Simulation summary

Task: estimate the PET-OMAD-S+D3(BJ) (machine-learned potential) result for CH3Cl (Cmc21, #36) (at 6 GPa).
Answer: average volume per atom 8.2 A^3/atom

Experimentally, Mg2Ga (P-62c) has a volume of 20.15 Å³/atom (diffraction).
Task: estimate the SevenNet-0 (machine-learned potential) result for Mg2Ga (C2/m, #12).
Answer: average volume per atom 20.9 A^3/atom

Task: estimate the PET-MAD-S 1.6 (machine-learned potential) result for YTeF (C2/m).
Answer: average volume per atom 24.5 A^3/atom

Q: What does SevenNet-l3i5 (machine-learned potential) give for ScIr2Pb (Fm-3m, #225)?
A: The average volume per atom is 18.0 A^3/atom.

Q: What does r²SCAN+U give for FeGaO3 (Cm)?
A: The average volume per atom is 10.8 A^3/atom.

Q: What does r²SCAN+rVV10 give for Sr2RhAl (R3m, #160)?
A: The average volume per atom is 32.8 A^3/atom.

Task: estimate the HSE06 result for Pb2MgIrO6 (C2/m, #12).
Answer: average volume per atom 12.5 A^3/atom

Q: What does r²SCAN+rVV10 give for Cd2GeTe4 (I-4, #82)?
A: The average volume per atom is 32.8 A^3/atom.

Task: estimate the r2SCAN result for V2W2Mo3 (C2/m).
Answer: average volume per atom 15.0 A^3/atom

Q: What does r²SCAN+rVV10 give for KSb2Cl7 (P-1)?
A: The average volume per atom is 28.8 A^3/atom.

Q: What does PET-MAD-S 1.6 (machine-learned potential) give for HgInPTe (R3m, #160)?
A: The average volume per atom is 29.9 A^3/atom.

Task: estimate the r²SCAN+rVV10 result for NaMgBi (P4/nmm, #129).
Answer: average volume per atom 28.4 A^3/atom

Experiment gives PbO (P4/nmm) a volume of 19.64 Å³/atom (2 K, diffraction).
Q: What does HSE06 give for PbO (Pm-3m, #221)?
A: The average volume per atom is 15.9 A^3/atom.

Q: What does r²SCAN+U give for Mn2FeSbO6 (P21/c, #14)?
A: The average volume per atom is 10.8 A^3/atom.

Task: estimate the PET-MAD-S 1.6 (machine-learned potential) result for KGaSnS4 (I-4, #82).
Answer: average volume per atom 28.3 A^3/atom

Q: What does r2SCAN give for Ca2RhGa3 (P63/mmc, #194)?
A: The average volume per atom is 19.0 A^3/atom.

Task: estimate the HSE06 result for MgSi2C2 (P63/mmc, #194).
Answer: average volume per atom 11.2 A^3/atom

Q: What does r2SCAN give for Al2BAs3 (Imm2, #44)?
A: The average volume per atom is 19.6 A^3/atom.

In the lab, TiFe (Pm-3m) shows a volume of 13.18 Å³/atom (diffraction).
Q: What does MS2 give for TiFe (Pm-3m, #221)?
A: The average volume per atom is 12.7 A^3/atom.

Q: What does rVV10 give for HfWSe4 (P2/m, #10) (+2.25% (001) biaxial strain)?
A: The average volume per atom is 23.9 A^3/atom.

When Ba2MgWO6 (Fm-3m) is measured, the volume is 13.32 Å³/atom (diffraction).
Q: What does r2SCAN give for double perovskite Ba2MgWO6?
A: The average volume per atom is 13.3 A^3/atom.

Q: What does WC give for Li2SrSe2 (P-3m1)?
A: The average volume per atom is 22.9 A^3/atom.

Task: estimate the r2SCAN result for Mn3RuSn8 (P422).
Answer: average volume per atom 20.5 A^3/atom

Q: What does r2SCAN give for GaVO4 (Cmcm, #63)?
A: The average volume per atom is 11.4 A^3/atom.